P63mc InN(10-10) on Pm-3m SrTiO3(100) by r²SCAN+rVV10 with dielectric-dependent hybrid r²SCAN band edges (remark: this method missed its lab check) → Ev(film) - Ev(substrate) 0.88 eV, Ec(film) - Ec(substrate) -2.07 eV
SrAl2O7B2 in R32 by DFT (r2SCAN) (remark: signs depend on the cell's orientation) → e11 0.39 C/m2, e14 -0.05 C/m2
InSb2S4F in C2/m, holes by r²SCAN + SOC → thermoelectric power (TEP) at 900 K with doping of 1e+18 per cubic centimetre 724 uV/K, thermoelectric power (TEP) at 900 K with doping of 1e+19 per cubic centimetre 528 uV/K, thermoelectric power (TEP) at 900 K with doping of 1e+20 per cubic centimetre 332 uV/K, thermoelectric power (TEP) at 900 K with doping of 1e+21 per cubic centimetre 154 uV/K
Ta6RhAu in Pm-3 by DFT (r2SCAN) → ε2^inter(0.5 eV) 97, ε2^inter(0.75 eV) 62, ε2^inter(1 eV) 59, ε2^inter(1.25 eV) 48, ε2^inter(1.5 eV) 44, ε2^inter(2 eV) 35
YPbLiCl6 in P-31c by r²SCAN+rVV10 → principal EFG component Vzz at the Y site 0.98 ×10²¹ V/m², Y-site field-gradient asymmetry parameter 0.00, principal EFG component Vzz at the Cl site 5.83 ×10²¹ V/m², Cl-site field-gradient asymmetry parameter 0.78, Cl NQCC (absolute value) 11.5 MHz, highest Cl NQR frequency 6.32 MHz
Mg2NiZn2 in Ibam by DFT (r2SCAN) → (ρλ)_max (worst transport axis) 23.7 ×10⁻¹⁶ Ω m²
TlMg2 in P-62m by DFT (r2SCAN) → λe-ph 0.53, proportion of the total e-ph coupling strength λ carried by the three lowest-lying branches 34 %, SC transition temperature (Tc) 0.76 K, superconducting critical temperature Tc (anisotropic calculation) 0.83 K, McMillan Tc 0.97 K, Allen-Dynes superconducting critical temperature 0.99 K
NaTi2SbO6 in P4mm by DFT (r2SCAN) → electron band mass 1.40 m_0
hexagonal Sb2Te in P-3m1, at 300 K by r²SCAN+rVV10 (remark: metallic, and in good metals electrons carry most of the heat; the lattice part leaves out scattering by electrons, so may be too high) → lattice component of thermal conductivity (κl) 1.9 W m-1 K-1, isotopically pure lattice thermal conductivity 2.0 W m-1 K-1, lattice thermal conductivity at a grain size of 100 nm 1.7 W m-1 K-1, lattice contribution to the thermal diffusivity 1.5 mm²/s, heat capacity at constant volume (Cv) 1.28 MJ/(m³ K), anharmonic phonon line width in % of frequency (heat-capacity-weighted average) 2.0
Re2CrO8 in C2/m by r²SCAN+U+rVV10 → electron occupation of the 3d subshell per chromium atom 4.2, occupied Cr 3d band center relative to the valence band maximum -2.96 eV, electron occupation of the 5d subshell per rhenium atom 3.9, occupied Re 5d band center relative to the valence band maximum -7.61 eV, electron occupation of the 2p subshell per oxygen atom 4.7, occupied O 2p band center relative to the valence band maximum -5.58 eV
Sn(SO3)2 (tin(IV) sulfite) in P2_1/c, Cr_Sn center, under the most favorable growth conditions for the defect by r²SCAN with HSE06 band edges (remark: further charges may be stable) → formation energy with the Fermi level at midgap 0.76 eV
infinite-layer CuSrO2, temp. 600 K by DFT (r2SCAN) → κL ∥ a (within one 100 nm grain) 4.3 W m-1 K-1, κL ∥ b (within one 100 nm grain) 4.3 W m-1 K-1, κL ∥ c (within one 100 nm grain) 2.4 W m-1 K-1
Sn2O(CN2) (tin(II) oxide carbodiimide) in Pccn, In_Sn center by r²SCAN with HSE06 band edges (remark: further charges may be stable) → number of singly occupied orbitals in the 0 charge state 1, number of singly occupied orbitals in the -1 charge state 0.00
a-Al0.66B0.23Si0.11O1.555 by r²SCAN with HSE06's shift (remark: a learned potential made the glass) → calculated E_Tauc 6.091 eV, RI at 633 nm 1.623
RuNbP in Pnma by DFT (r2SCAN) → absorption cross section per unit volume of a small sphere in water from 400 to 700 nm 9.4 μm²/μm³, absorption cross section per unit volume of a small sphere in water from 700 to 1350 nm 2.7 μm²/μm³
HfRb2Te3 in C2/m by r²SCAN+rVV10 → volume 37.2 Å^3/atom
AgSrI2Br in C2 by DFT (PBEsol) → lowest optical phonon frequency at Γ (imaginary shown as negative) 18.41 cm^-1, relative permittivity εr (electronic contribution, averaged over directions) 4.507, directionally averaged long-wavelength refractive index 2.123
AlGa2P2Sb in Cm by DFT (PBEsol) (remark: without LO-TO splitting) → highest-frequency Γ mode without LO–TO splitting 424 cm^-1
AlNiCoZr in F-43m by DFT (r2SCAN) → volume 14.2 Å^3/atom
AlMnFe2 in P4/mmm by DFT-LDA → spin-spiral rotation angle per unit length (generalized Bloch theorem) 0 ° per nm
layered perovskite Sr2RuO4 in I4/mmm by DFT (r2SCAN) → rigidity modulus 78 GPa, Young's modulus (Y) 199 GPa; vs expt.: shear modulus 66.8 GPa (a Voigt average, at room temperature, from the elastic constants, on a single crystal)
baddeleyite (zirconia), Ca_Zr–Ca_Zr complex by DFT (r2SCAN) → metastable transition level (3−/4−) above Ev 0.85 eV
GaNaRb2I4 in P2/m, external pressure of 2 GPa by DFT (PBEsol) (remark: without LO-TO splitting) → highest-frequency Γ mode without LO–TO splitting 152 cm^-1
CaBiTiP3O12 in R3c by DFT (r2SCAN) → rigidity modulus 36.0 GPa, Young's modulus (Y) 96.2 GPa, Poisson coefficient 0.34, D_calc 4.04 g/cc, B 96.5 GPa, universal anisotropy index A^U 1.4
VCoAs in F-43m by DFT (r2SCAN) → volume 13.9 Å^3/atom
Ba3As2P4O16 in C2/c, Se_As center, under the most favorable growth conditions for the defect by r²SCAN with HSE06 band edges (remark: further charges may be stable) → formation energy with the Fermi level at midgap 1.15 eV
C15H18O4S in P-1 by r²SCAN + SOC → Eg (r2SCAN+SOC) 4.17 eV
CoTa in P6_3/mmc by DFT (r2SCAN) → bare intraband plasma frequency ħω_p 2.90 eV, minimum unscreened plasma energy over polarizations 2.54 eV, lowest plasmon energy ħω_pl 21.27 eV, opaque-surface solar absorptance α_sol 39 %, visible light transmittance of a 10 nm film 17 %, bandwidth of hyperbolic dispersion 0.00 eV
Mn3WZr2 in R-3m by DFT (r2SCAN) → absorptive part ε2 of the interband dielectric function averaged from 800 to 2500 nm 35
(11-2) Pb2Li2S3 surface in C2/m by r²SCAN+rVV10 → surface energy σ 0.46 J/m2
Al4Cu3Pt in P4/mmm by MACE-MPA-0 (machine-learned potential) → lowest optical phonon frequency at Γ (imaginary shown as negative) 70.30 cm^-1
(101) orthorhombic dicalcium germanide surface, CaGe-terminated, with Ca beneath, from the bulk band edges by DFT (r2SCAN) → conduction band minimum below the vacuum level 2.54 eV